Computed values

r2SCAN+rVV10 predicts that orthorhombic GeH4N2 (Cmc2_1) has a Fröhlich polaron coupling constant α_e of conduction-band electrons of 0.67, a large-polaron binding energy E_p (electrons) of 40.5 meV, an effective mass of the large electron polaron of 0.312 m0, a zero-frequency permittivity ε(0) used in polaron modelling of 7.4 and a mean LO-phonon energy E_LO of 55 meV.

r2SCAN meta-GGA gives tetragonal Ba7Mg (P4/mmm) a net spin moment of 0.04 μB/atom.

r2SCAN meta-GGA gives tetragonal Li5N2 (I4_1/amd) a formation energy from the elements of -0.24 eV/atom.

PBE+D3(BJ) gives 1T-S2Sn (+0.5% equibiaxial strain in (0001)) (remark: without LO-TO splitting) an ω_max(Γ) of 329 cm-1. As measured, unstrained S2Sn (P-3m1) has a highest zone-centre phonon of 339 cm⁻¹ (single crystal, room-temperature far-infrared reflectivity).

r2SCAN, for the best-conducting or the mean polarisation predicts that tetragonal Al4AuPd (P4/mmm) has a lowest plasmon excitation energy (polarization-averaged or polarized along the best-conducting direction) of 2.56 eV.

PET-OMat-S+D3(BJ) (machine-learned potential) gives a two-dimensional crystal of Bi2S3 (two stacked monolayers, same orientation, sulfur above deeper-lying sulfur) an interlayer binding energy of the bilayer of 0.310 J/m².

HSE06@PBE gives rock-salt CaS (+1.6% equibiaxial strain in (001)) a calculated band-gap energy of 3.55 eV. In experiments on unstrained CaS (NaCl type, Fm-3m), the band gap is 4.43 eV (single crystal, 2 K, indirect, X conduction band to Γ valence band).

PBEsol with the coupling to phonons gives LiCuAl2 (Fm-3m) a linear specific heat coefficient of 2.55 mJ/(mol K²).

DFT (PBEsol) gives cubic Cl3La (Fm-3m) a formation energy from the elements of -2.18 eV/atom. In the lab, Cl3La (P63/m) shows a formation enthalpy of -253.1 kcal/mol (298 K).

r2SCAN+U gives monoclinic CoF6FeHe2 (P2/m) a calculated band-gap energy of 2.24 eV.

r2SCAN+U gives cubic NiO a ferromagnetic stabilization energy at fixed geometry of -111.9 meV per magnetic atom, a change in the magnetic energy difference (antiparallel minus parallel) per 1% volume increase of 3.35 meV per magnetic atom, a volume change on going from antiparallel to parallel spin order of 1.32 % and a ratio of local moment magnitudes in the ferromagnetic state to those in the antiferromagnetic state of 1.03.

r2SCAN meta-GGA predicts that double perovskite Ba2InO6Ta has a net spin moment of 0.00 μB/atom.

r2SCAN meta-GGA predicts that trigonal CaMg2P2 (P-3m1) has a calculated Kane energy parameter of the lowest vertical band-to-band transition of 0.00 eV.

HSE06@PBE gives orthorhombic Ag2O4S (-1% equibiaxial strain in (100)) a calculated smallest valence-to-conduction band gap at the same k-point of 3.261 eV.

DFT (PBEsol) gives rhombohedral K4P2Zn (R-3m) a cell length a of 5.580 Å, a lattice constant c of 25.93 Å, a density ρ of 2.021 g/cm3, an avg. NN distance r_NN of 2.811 Å and an avg. NN distance (P) of 2.197 Å. Experiment gives K4P2Zn (R-3m) a = 5.664 Å (single crystal, single-crystal X-ray diffraction).

DFT (PBEsol) gives hexagonal Li5Y (P6/mmm) a ρ_0λ along c of 10.88 10⁻¹⁶ Ω m².